We ran r2SCAN+rVV10 on amorphous Nb32Ba9Te59 oxide (remark: a learned potential made the glass) and found that its mean Born effective charge (BEC) on barium atoms is 2.96 e, its mean Born effective charge (BEC) on niobium atoms is 6.24 e, its mean Born effective charge (BEC) on oxygen atoms is -2.28 e and its mean Born effective charge (BEC) on tellurium atoms is 4.18 e. We ran SevenNet-0 (machine-learned potential) on B2 TiCo (Pm-3m) and found that its aggregate compressional wave velocity V$_P$ is 5.638 km s⁻¹, its transverse sound velocity v$_t$ of the polycrystalline aggregate is 2.189 km s⁻¹ and its Debye temperature Θ$_D$ from the average sound velocity is 312.5 K. When it is measured, the Debye temperature is 400 K (from elastic constants, quoted from Siethoff). We ran AM05 on SnMg$_3$SeTe$_3$ (Pmm2) and found that its hole conductivity effective mass (directional harmonic mean) is 0.726 m_0. We ran DFT-r2SCAN on CuMnCrS$_4$ (Imma) and found that its 3d-projected electron count per Cu site in the occupied bands is 9.6, its centroid of the occupied Cu 3d PDOS (E$_F$ = 0) is -2.40 eV, its 3d-projected electron count per Mn site in the occupied bands is 5.2, its centroid of the occupied Mn 3d PDOS (E$_F$ = 0) is -3.84 eV, its 3d-projected electron count per Cr site in the occupied bands is 4.7 and its centroid of the occupied Cr 3d PDOS (E$_F$ = 0) is -2.56 eV. We ran a thermal average over PBEsol's bands (fitted to HSE06's) on monoclinic Ga2S3 (Cc) and found that its conduction-band conductivity mass m*$_σ$ based on HSE06 band energies is 0.298 m_0. We ran MACE-MPA-0 (machine-learned potential) on Al$_2$Ge$_2$O$_7$ (P4$_3$2$_1$2) and found that its lowest zone-centre optic mode frequency (negative when imaginary) is -135.9 cm-1. When Sn$_2$Se$_3$ (Pnma) is calculated with r2SCAN+rVV10 shifted to the HSE06 gap, the a-axis refractive index at 589 nm is 3.92, the refractive index at 589 nm for light polarized along b is 3.77 and the index of refraction along c at a wavelength of 589 nm is 3.89. When GaTe (R3m) is calculated with r2SCAN + SOC (remark: The undoped crystal's own electrons and holes change the coefficient by 10 μV/K or more up to 10¹⁸ per cm³ at 600 K and up to 10¹⁹ at 900 K, and the second set's often at heavier doping and lower temperature too. Those values hang on the gap, and on giving electrons and holes the same relaxation time. r2SCAN usually makes a gap too narrow. HSE06 gives these bands a gap of 0.87 eV), the Seebeck coefficient along a at zero doping and T = 300 K is -503 uV/K, the Seebeck coefficient along a at zero doping and T = 600 K is -337 uV/K, the Seebeck coefficient along a at zero doping and T = 900 K is -274 uV/K, the Seebeck coefficient S$_c$ of the undoped material at 300 K is 447 uV/K, the Seebeck coefficient S$_c$ of the undoped material at 600 K is 231 uV/K and the Seebeck coefficient S$_c$ of the undoped material at 900 K is 171 uV/K. When NaSbF$_6$ (Fm$\bar{3}$m) is calculated with DFT-PBEsol (remark: without LO-TO splitting), the highest-frequency Γ mode without LO–TO splitting is 649 cm-1. We ran DFT-r2SCAN on Cu$_2$Ag (Cmcm) and found that its average volume per atom is 13.5 Å³/atom. When Rb$_3$Tl$_2$NpSe$_6$ (C2/m) is calculated with r2SCAN+rVV10, the mean Rb Bader volume is 28.5 Å3, the mean Tl Bader volume is 24.1 Å3, the mean Np Bader volume is 20.6 Å3 and the mean Se Bader volume is 36.3 Å3. We ran DFT-r2SCAN on Sr$_3$Au$_4$Sn$_2$ (C2/m) and found that its G-modulus is 22.7 GPa, its E is 60.2 GPa, its Poisson ratio (ν) is 0.32, its ρ is 9.00 g/cc, its B is 54.3 GPa and its universal anisotropy index A^U is 0.42.